First-principles data

Within r2SCAN+D3(BJ), Ba4Hf3O10 (I4/mmm) is found to have a theoretical energy band gap of 4.22 eV.
When CaRuO3 (Pnma) is measured, the band gap is 0 eV (a metal, no gap). Within hybrid DFT (HSE06), perovskite CaRuO3 is found to have a theoretical energy band gap of 0.00 eV.
CrGa2Sb2 (Ibam) was studied in hybrid DFT (HSE06), where its theoretical energy band gap equals 0.00 eV.
Within HSE06+D3(BJ), CdN6 (P21/c) (on the lattice of ZnN6) is found to have a theoretical energy band gap of 3.98 eV.
Within DFT (r2SCAN), MgNbCo2 (P4/mmm) is found to have a theoretical energy band gap of 0.00 eV.
PbSi3O8 (P3221) was studied in hybrid DFT (HSE06), where its theoretical energy band gap equals 3.81 eV.
Within DFT (LDA), Ca5Pb4Al (P4/mmm) is found to have a theoretical energy band gap of 0.00 eV.
Within DFT (r2SCAN), Cs3VO(CO3)(O2)2 (Cm) is found to have a theoretical energy band gap of 2.64 eV.
CdGaPS (R3m) was studied in DFT (r2SCAN), where its theoretical energy band gap equals 1.66 eV.
Within hybrid DFT (HSE06), B2Al3InN6 (P1) is found to have a theoretical energy band gap of 4.15 eV.
Experiment gives Ag2HgI4 (I-4) a band gap of 2.45 eV (nanostructure, diffuse reflectance). Ag2HgI4 (P-42m) was studied in hybrid DFT (HSE06), where its theoretical energy band gap equals 2.03 eV.
AlBNSb (Pmm2) was studied in HISS+SOC, where its theoretical energy band gap equals 0.00 eV.
Within DFT (r2SCAN), Mo5Al2C2N (R-3m) is found to have a theoretical energy band gap of 0.00 eV.
Within hybrid DFT (HSE06), BaZnBe2F8 (C2/m) is found to have a theoretical energy band gap of 8.50 eV.
Within DFT (r2SCAN), TiW (Fd-3m) is found to have a theoretical energy band gap of 0.00 eV.
Within optB88-vdW, HfTi2Zn3 (P4/mmm) is found to have a theoretical energy band gap of 0.00 eV.
The (010) surface of B4P2AsSb (Cm) (8.4 Å film) was studied in HSE03, where its theoretical energy band gap equals 0.96 eV.
Within DFT (r2SCAN), BaCr5Se8 (C2/m) is found to have a theoretical energy band gap of 0.00 eV.
YNi3P2 (C2/m) was studied in DFT (r2SCAN), where its theoretical energy band gap equals 0.00 eV.
Cs2PbBrCl3 (I4mm) was studied in hybrid DFT (HSE06), where its theoretical energy band gap equals 3.26 eV.
Within hybrid DFT (HSE06), a (100) slab of SrMg2PtIn (I4mm) (13.1 Å film) is found to have a theoretical energy band gap of 0.00 eV.
When As2S3 (P21/c) is measured, the band gap is 2.5 eV (monoclinic). orpiment (As2S3) (on the r2SCAN+rVV10 structure) was studied in an optimally tuned hybrid with spin-orbit coupling, where its theoretical energy band gap equals 2.94 eV.
Within HSE06+D3, Ag2InGaPo4 (I-4) is found to have a theoretical energy band gap of 0.00 eV.
Within hybrid DFT (HSE06), PdSiSb (P21/c) is found to have a theoretical energy band gap of 0.00 eV.